DFT results

As measured, TiO2 (Pbcn) has a band gap of 3.18 eV (powder, nanostructure, valence-loss EELS and UV-VIS diffuse reflectance). Ag on the Ti site (Ag_Ti) in titanium(IV) oxide-II (12.5% Ag-doped) was studied in HSE, where its calculated widest band gap in the vicinity of the Fermi level equals 1.868 eV, its calculated HOMO-LUMO energy gap ΔEHL equals 1.026 eV, its net spin magnetization integrated over the cell equals 0.998 Bohr magnetons and its largest on-site spin moment equals 0.322 Bohr magnetons.
Within r2SCAN+rVV10, SrZnBi₂(0 0 1) surface (space group I4/mmm) (a half-occupied layer of Sr termination above Bi and, on the other side, a half-occupied layer of Sr termination above 2 Bi) is found to have an average surface energy of 0.77 J/m² and a directionally averaged mean tensile surface stress f of -0.4 N/m.
Ba₄SbAsI₂ (space group P2/m) was studied in r2SCAN+rVV10, where its electric field gradient Vzz at Sb equals 4.75 ×10²¹ V/m², its EFG asymmetry parameter η at the Sb site equals 0.34, its modulus of the antimony nuclear quadrupole coupling e²Qq/h equals 62.4 MHz, its max. NQR freq. (Sb) equals 18.3 MHz, its electric field gradient Vzz at As equals 3.02 ×10²¹ V/m² and its EFG asymmetry parameter η at the As site equals 0.39.
Within LDA, AgH₂N (space group P4̄2₁m) is found to have a frequency of the lowest Γ-point optical mode (negative values denote imaginary frequencies) of -190.0 1/cm.
Within r²SCAN, Ca₂GeAs₂ (space group P2₁/c) is found to have a stiffness coefficient c11 of 94.6 GPa, a stiffness coefficient c12 of 26.5 GPa, a stiffness coefficient c13 of 18.2 GPa, a stiffness coefficient c22 of 79.9 GPa, a stiffness coefficient c23 of 28.7 GPa and a stiffness coefficient c33 of 103 GPa.
Within vdW-DF2, Mg₃Sc₄Al(1 1 0) surface (space group P4/mmm) (9.9 Å thin film) is found to have a calculated band gap of 0.00 eV.
BaGe7P12 (space group R-3) was studied in r²SCAN, where its convex hull distance ΔE_hull equals 0.0 meV/atom, its crystal binding energy relative to isolated atoms equals 3.71 eV per atom and its ρ_calc equals 3.87 g/cm^3.
Within r²SCAN, the (10-12) surface of EuYIn (space group P63/mmc) is found to have an E_ads(N) from r2SCAN of -2.74 eV.
MgRuB (space group Fddd) was studied in r²SCAN, where its modulus of the ruthenium nuclear quadrupole coupling e²Qq/h equals 96.0 MHz, its max. NQR freq. (Ru) equals 28.1 MHz, its electric field gradient Vzz at B equals -1.08 ×10²¹ V/m², its EFG asymmetry parameter η at the B site equals 0.85, its modulus of the boron nuclear quadrupole coupling e²Qq/h equals 1.06 MHz and its max. NQR freq. (B) equals 0.593 MHz.
Zr₅Bi(1 0 0) surface (space group Cmmm) was studied in r²SCAN, where its surface energy equals 1.41 J/m².
Within r2SCAN+U, CrV(P2O7)2 (space group P1) is found to have an effective hole mass along a direction 7° from the a axis of 2.5 m_e and a hole mass along an axis tilted 3° from [011̄] of 3.3 m_e.
Be₂ZnCdSe₄ (space group Pm) was studied in r2SCAN+D3(BJ)-ATM, where its E_f equals -0.82 eV per atom.